| Formula | Space group | lab value | Method | Result |
|---|---|---|---|---|
| LuZn3N3 | P63/mmc | - | AMSET without the carriers' screening of phonons (r2SCAN's bands fitted to HSE06's, with spin-orbit coupling) | AMSET hole drift mobility at T = 600 K 11 cm²/Vs; maximum p-type power factor at 600 K from AMSET 7.1 μW/(cm K²); thermoelectric power from AMSET for 10¹⁹ holes/cm³ at 600 K 399 μV/K; maximum p-type thermoelectric figure of merit at 600 K (assumed κL) 0.34; μh (AMSET, 600 K, second-best axis) 14 cm²/Vs; intrinsic hole–polar-phonon scattering rate at 600 K 180.2 per ps |
| RuP4 | C2221 | RuP4 (P-1): volume 15.44 Å³/atom (diffraction) | DFT-PBEsol | atomic volume 15.2 Å³ per atom |